First-principles data

We ran r²SCAN on AlB2-type BaGa2 [P6/mmm] and found that its energy above the ground-state hull is 0.0 meV atom⁻¹, its cohesion energy is 3.15 eV per atom, its Fermi-level density of states is 0.61 per eV per atom, its bare electronic specific heat coefficient γ is 4.29 mJ/(mol K²) and its mass density is 5.31 g/cm3.
When C12H4CoS12 [#2] is calculated with r2SCAN+rVV10, the energy above the ground-state hull is 285 meV atom⁻¹, the cohesion energy is 4.77 eV per atom, the Fermi-level density of states is 0.07 per eV per atom, the bare electronic specific heat coefficient γ is 4.9 mJ/(mol K²) and the mass density is 2.27 g/cm3.
When the iron gallium carbide Fe2GaC [#187] (ε_biax = -3% in the (10-10) plane) is calculated with PBEsol+DMFT, the Sommerfeld coefficient γ is 27.612 mJ/(mol K²).
We ran r²SCAN on the Mn-Ru-Pd-Sn compound MnRuPdSn [#119] and found that its energy above the ground-state hull is 31 meV atom⁻¹, its cohesion energy is 4.56 eV per atom, its Fermi-level density of states is 0.21 per eV per atom, its bare electronic specific heat coefficient γ is 1.96 mJ/(mol K²), its mass density is 10.17 g/cm3 and its spin-orbit-corrected formation energy per atom is -0.340 eV per atom.
We ran r2SCAN+rVV10 on the cadmium indium bromide CdInBr3 [#62] and found that its vibrational entropy at 50 K is 62.5 J/(mol K), its vibrational entropy at 100 K is 128.0 J/(mol K), its vibrational entropy at 200 K is 208.0 J/(mol K), its vibrational entropy at 298 K is 256.5 J/(mol K), its vibrational entropy at 600 K is 343.0 J/(mol K) and its vibrational entropy at 1000 K is 406.5 J/(mol K).
When the barium nickel oxide Ba3Ni2O6 [#139] (-2.4% biaxial strain in (100), no Poisson relaxation) is calculated with PBEsol+DMFT, the Sommerfeld coefficient γ is 58.84 mJ/(mol K²).
We ran r²SCAN on Zr5RuCu4 [P4/mmm] and found that its energy above the ground-state hull is 46 meV atom⁻¹, its cohesion energy is 5.26 eV per atom, its Fermi-level density of states is 0.58 per eV per atom, its bare electronic specific heat coefficient γ is 13.6 mJ/(mol K²) and its mass density is 7.77 g/cm3.
We ran r2SCAN+rVV10 on the cesium lead chloride Cs3Pb2Cl9 [#164] and found that its energy above the ground-state hull is 36 meV atom⁻¹, its cohesion energy is 3.16 eV per atom, its Fermi-level density of states is 0.04 per eV per atom, its bare electronic specific heat coefficient γ is 1.5 mJ/(mol K²), its mass density is 4.21 g/cm3 and its spin-orbit-corrected formation energy per atom is -1.671 eV per atom.
We ran r²SCAN on Hf3BN2 [Immm] and found that its constant-volume heat capacity at 50 K is 22.8 J/(mol K), its constant-volume heat capacity at 100 K is 55.8 J/(mol K), its constant-volume heat capacity at 200 K is 94.2 J/(mol K), its constant-volume heat capacity at 298 K is 116.4 J/(mol K), its constant-volume heat capacity at 600 K is 139.2 J/(mol K) and its constant-volume heat capacity at 1000 K is 145.8 J/(mol K).
We ran r²SCAN on Cr2CoNi3 [P2/c] and found that its energy above the ground-state hull is 107 meV atom⁻¹, its cohesion energy is 4.18 eV per atom, its Fermi-level density of states is 0.98 per eV per atom, its bare electronic specific heat coefficient γ is 13.86 mJ/(mol K²) and its mass density is 8.28 g/cm3.
When CoCu2 [Cmcm] is calculated with r²SCAN, the energy above the ground-state hull is 107 meV atom⁻¹, the cohesion energy is 4.06 eV per atom, the Fermi-level density of states is 0.49 per eV per atom, the bare electronic specific heat coefficient γ is 3.45 mJ/(mol K²) and the mass density is 9.12 g/cm3.
We ran r²SCAN on the Ti-Fe-Ru compound Ti3Fe2Ru [#123] and found that its energy above the ground-state hull is 15 meV atom⁻¹, its cohesion energy is 5.36 eV per atom, its Fermi-level density of states is 0.37 per eV per atom, its bare electronic specific heat coefficient γ is 5.28 mJ/(mol K²) and its mass density is 7.33 g/cm3.
When VTaCSe2 [#156] is calculated with PBEsol+DMFT, the Sommerfeld coefficient γ is 2.810 mJ/(mol K²).
When Zr3RhSi3Ge2 [#189] is calculated with PBEsol+DMFT, the Sommerfeld coefficient γ is 8.982 mJ/(mol K²).
When Zr5Si3S [#193] is calculated with r²SCAN, the energy above the ground-state hull is 32 meV atom⁻¹, the cohesion energy is 6.16 eV per atom, the Fermi-level density of states is 0.34 per eV per atom, the bare electronic specific heat coefficient γ is 7.20 mJ/(mol K²) and the mass density is 5.78 g/cm3.
We ran r²SCAN on the barium lanthanum ruthenium oxide Ba4LaRu3O12 [#12] and found that its vibrational entropy at 50 K is 62 J/(mol K), its vibrational entropy at 100 K is 174 J/(mol K), its vibrational entropy at 200 K is 372 J/(mol K), its vibrational entropy at 298 K is 524 J/(mol K), its vibrational entropy at 600 K is 838 J/(mol K) and its vibrational entropy at 1000 K is 1084 J/(mol K).
We ran r²SCAN on C36 ScFe2 and found that its vibrational entropy at 50 K is 3.3 J/(mol K), its vibrational entropy at 100 K is 19.5 J/(mol K), its vibrational entropy at 200 K is 55.2 J/(mol K), its vibrational entropy at 298 K is 81.6 J/(mol K), its vibrational entropy at 600 K is 131.7 J/(mol K) and its vibrational entropy at 1000 K is 169.5 J/(mol K).
We ran PBEsol+DMFT on the Ta-V-W compound Ta4VW [#47] (1/1 superlattice) and found that its Sommerfeld coefficient γ is 21.102 mJ/(mol K²).
We ran r²SCAN on the Mg-Hf-Pt compound MgHfPt2 [#225] and found that its softest optical mode frequency at q = 0 (negative if unstable) is 73.47 cm⁻¹, its average linear thermal expansion coefficient at room temperature is 10.18 10⁻⁶/K, its Grüneisen parameter at room temperature is 2.226, its CP(T = 300 K) is 98.52 J/(mol K) and its standard entropy at 298.15 K is 167.48 J/(mol K).
When the zirconium niobium rhenium sulfide ZrNb2ReS8 [#156] (ε_biax = -1.6% in the (0001) plane) is calculated with PBEsol+DMFT (remark: doubtful: the k-mesh, or the interpolation on it, may be too coarse), the Sommerfeld coefficient γ is 19.28 mJ/(mol K²).
When the Ru-Rh-Al compound RuRh5Al6 [#71] is calculated with r²SCAN, the energy above the ground-state hull is 0.0 meV atom⁻¹, the cohesion energy is 5.72 eV per atom, the Fermi-level density of states is 0.15 per eV per atom, the bare electronic specific heat coefficient γ is 4.1 mJ/(mol K²) and the mass density is 8.17 g/cm3.
We ran r²SCAN on B-Ta2O5 and found that its 300 K volume is 12.05 Å³/atom, its theoretical density at a temperature of 300 K is 8.70 g/cm3, its bulk modulus without zero-point or thermal effects is 129 GPa, its volumetric elastic modulus at 0 K is 128 GPa, its volumetric elastic modulus at room temperature is 128 GPa and its isobaric heat capacity at room temperature is 130.2 J/(mol K). As measured, Ta2O5 (Pmmm) has a volume of 12.73 Å³/atom (diffraction). As measured, Ta2O5 (phase not stated) has a heat capacity of 135.1 J/(mol K) (298 K). As measured, Ta2O5 (rhombic) has a density of 8.2 g/cm³.
We ran r²SCAN on Mg2V2O7 [P-1] and found that its vibrational entropy at 50 K is 10 J/(mol K), its vibrational entropy at 100 K is 42 J/(mol K), its vibrational entropy at 200 K is 122 J/(mol K), its vibrational entropy at 298 K is 192 J/(mol K), its vibrational entropy at 600 K is 350 J/(mol K) and its vibrational entropy at 1000 K is 482 J/(mol K). When Mg2V2O7 (P-1) is measured, the standard entropy is 200.4 J/(mol K) (triclinic, 298 K).
We ran r²SCAN on the Cr-Fe compound Cr4Fe5 [#139] and found that its energy above the ground-state hull is 213 meV atom⁻¹, its cohesion energy is 3.93 eV per atom, its Fermi-level density of states is 0.63 per eV per atom, its bare electronic specific heat coefficient γ is 13.32 mJ/(mol K²) and its mass density is 7.85 g/cm3.
We ran r²SCAN on La3SbO7 [#63] and found that its vibrational entropy at 50 K is 23 J/(mol K), its vibrational entropy at 100 K is 74 J/(mol K), its vibrational entropy at 200 K is 175 J/(mol K), its vibrational entropy at 298 K is 257 J/(mol K), its vibrational entropy at 600 K is 428 J/(mol K) and its vibrational entropy at 1000 K is 563 J/(mol K).
When BaCO3 [#15] is calculated with r²SCAN, the constant-volume heat capacity at 50 K is 27.0 J/(mol K), the constant-volume heat capacity at 100 K is 52.5 J/(mol K), the constant-volume heat capacity at 200 K is 71.5 J/(mol K), the constant-volume heat capacity at 298 K is 83.0 J/(mol K), the constant-volume heat capacity at 600 K is 104.5 J/(mol K) and the constant-volume heat capacity at 1000 K is 115.5 J/(mol K). In the lab, BaCO3 (Pnma) shows a heat capacity of 85.35 J/(mol K) (298 K).
When the potassium lithium mercury fluoride K3Li2HgF8 [#164] is calculated with r²SCAN, the energy above the ground-state hull is 88 meV atom⁻¹, the cohesion energy is 3.43 eV per atom, the Fermi-level density of states is 0.59 per eV per atom, the bare electronic specific heat coefficient γ is 19.5 mJ/(mol K²), the mass density is 3.64 g/cm3 and the spin-orbit-corrected formation energy per atom is -2.490 eV per atom.
When the nickel silicide NiSi2 [#58] is calculated with PBEsol+DMFT, the Sommerfeld coefficient γ is 2.424 mJ/(mol K²).
When MgMoO4·H2O [#2] is calculated with r²SCAN, the vibrational entropy at 50 K is 10.8 J/(mol K), the vibrational entropy at 100 K is 38.7 J/(mol K), the vibrational entropy at 200 K is 101.7 J/(mol K), the vibrational entropy at 298 K is 154.8 J/(mol K), the vibrational entropy at 600 K is 270.9 J/(mol K) and the vibrational entropy at 1000 K is 369.9 J/(mol K).
When the La-Mg-Zn compound La8Mg2Zn [#12] is calculated with r²SCAN, the energy above the ground-state hull is 47 meV atom⁻¹, the cohesion energy is 3.38 eV per atom, the Fermi-level density of states is 1.02 per eV per atom, the bare electronic specific heat coefficient γ is 26.4 mJ/(mol K²) and the mass density is 5.53 g/cm3.
We ran r²SCAN on the V-Ni-Cu compound V2Ni9Cu [#123] and found that its energy above the ground-state hull is 10 meV atom⁻¹, its cohesion energy is 4.73 eV per atom, its Fermi-level density of states is 0.51 per eV per atom, its bare electronic specific heat coefficient γ is 14.4 mJ/(mol K²) and its mass density is 8.90 g/cm3.
We ran r²SCAN on the Sr-Ag-Al compound SrAgAl6 [#123] and found that its energy above the ground-state hull is 23 meV atom⁻¹, its cohesion energy is 3.45 eV per atom, its Fermi-level density of states is 0.31 per eV per atom, its bare electronic specific heat coefficient γ is 5.92 mJ/(mol K²) and its mass density is 3.59 g/cm3.